Calculated properties

## Co5Al (space group P-62m), -2% biaxial strain in the (0001) plane
PBEsol+DMFT results
computed band gap: 0.00 eV

## tetragonal TiTa<sub>4</sub>Fe<sub>6</sub>Sb<sub>5</sub> (space group I-4)
DFT-r2SCAN results
computed band gap: 0.00 eV

## orthorhombic Bi(TeO<sub>3</sub>)I (space group Pnma)
r2SCAN+D4 results
computed band gap: 2.81 eV

## GeBiTe3 (space group R-3), +4.5% uniaxial strain along [1-100]
HSE06+D3(BJ) results
computed band gap: 0.46 eV

## monoclinic barium tellurite (space group P2<sub>1</sub>/m)
DFT-PBEsol results
computed band gap: 2.55 eV
measured: optical gap = 3.8 eV (from a Tauc plot for direct transitions, at an unstated temperature, by diffuse reflectance, on a powder)

## In6N3PAs2 (space group P31m), at 8 GPa
DFT-HSE06 results
computed band gap: 0.00 eV

## rhombohedral BaIn<sub>2</sub>Sb<sub>2</sub> (space group R-3m)
DFT-HSE06 results
computed band gap: 0.00 eV

## monoclinic K<sub>3</sub>LaAc<sub>2</sub>S<sub>6</sub> (space group C2/m)
DFT-HSE06 results
computed band gap: 3.66 eV

## tetragonal Ca<sub>2</sub>Ta<sub>2</sub>NiPd<sub>11</sub> (space group I4/mmm)
DFT-r2SCAN results
computed band gap: 0.00 eV

## monoclinic La<sub>4</sub>N<sub>2</sub>S<sub>3</sub> (space group C2/c), +1.5% strain applied along the [010] axis
DFT-HSE06 results
computed band gap: 2.58 eV

## monoclinic Ba(O<sub>2</sub>)<sub>3</sub> (space group C2/c)
DFT-r2SCAN results
computed band gap: 0.47 eV

## tetragonal silver aluminium telluride (space group I-42d), -0.8% strain applied along the [110] axis
DFT-HSE06 results
computed band gap: 2.07 eV
measured: unstrained AgAlTe2 (I-42d): band gap = 2.3 eV

## double perovskite La<sub>2</sub>CoIrO<sub>6</sub>
r2SCAN+U results
computed band gap: 0.20 eV
measured: band gap = 0.26 eV (thermal activation of resistivity)

## monoclinic InAl<sub>3</sub>AsSb<sub>3</sub> (space group Cm), at p = 2 GPa
PBE0-1/3 results
computed band gap: 2.17 eV

## orthorhombic RbMnHfS<sub>3</sub> (space group Cmcm)
DFT-HSE06 results
computed band gap: 0.00 eV

## trigonal Sr<sub>2</sub>CaO<sub>3</sub> (space group P-3m1)
GW (G0W0@r2SCAN) results
computed band gap: 5.78 eV